We ran r2SCAN + spin-orbit coupling on Hg1 Te2 Zn1 in I-42d (remark: The undoped crystal's own electrons and holes change the coefficient by 10 μV/K or more up to 10¹⁸ per cm³ at 600 K and up to 10¹⁹ at 900 K, and the second set's often at heavier doping and lower temperature too. Those values, of which some even have their sign reversed, hang on the gap, and on giving electrons and holes the same relaxation time. r2SCAN usually makes a gap too narrow. HSE06 gives these bands a gap of 0.79 eV) and found that its intrinsic carrier density at room temperature is 1.3e+15 per cm³, its intrinsic carrier density at 600 K is 1.5e+17 per cm³ and its intrinsic carrier density at 900 K is 1e+18 per cm³.
We ran DD-r2SCANH on NaSi2N3 in P31 and found that its smallest vertical gap relative to the band gap Eg, both from DD-r2SCANH is 0.00 eV.
We ran r2SCAN meta-GGA on Cu1 Ga3 Hf4 in Pmm2 and found that its Hf 5d projected DOS at the Fermi level (states/eV per Hf atom) is 1.07, its Cu 3d projected DOS at the Fermi level (states/eV per Cu atom) is 0.24, its Ga 4s projected DOS at the Fermi level (states/eV per Ga atom) is 0.010 and its Ga 4p projected DOS at the Fermi level (states/eV per Ga atom) is 0.23.
When Al9 Ni3 Sc1 in R32 is calculated with r2SCAN meta-GGA, the absorption cross section per unit volume of a small sphere in water from 400 to 700 nm is 9.2 μm²/μm³ and the absorption cross section per unit volume of a small sphere in water from 700 to 1350 nm is 4.1 μm²/μm³.
When Co2 Ge3 La2 Pb1 Si2 in Iba2 is calculated with DFT-LDA (remark: doubtful: it includes the strain energy of another functional's geometry), the energy relative to the C2 ordering is -2.345 meV/atom.
When SiO2 in Cc (-0.75% biaxial strain in the (001) plane) is calculated with r2SCAN meta-GGA, the calculated Eg^dir is 6.375 eV. As measured, unstrained SiO2 (P42/mnm) has an optical gap of 8.75 eV (single crystal, 290 K, optical absorption threshold).
We ran r2SCAN meta-GGA on Ag6 Ga1 Sr2 Zn1 in C2/m and found that its Vzz(Sr) is 1.61 ×10²¹ V/m², its Sr-site field-gradient asymmetry parameter is 0.95, its Sr quadrupolar coupling constant CQ (absolute value) is 11.9 MHz, its highest zero-field quadrupole resonance frequency of the Sr nuclei is 1.83 MHz, its Vzz(Zn) is -5.68 ×10²¹ V/m² and its Zn-site field-gradient asymmetry parameter is 0.23.
We ran r2SCAN meta-GGA on In2 Mg1 Pd1 Pt2 Zr3 in Amm2 and found that its total DOS at the Fermi energy calculated with SOC is 0.41 per eV per atom.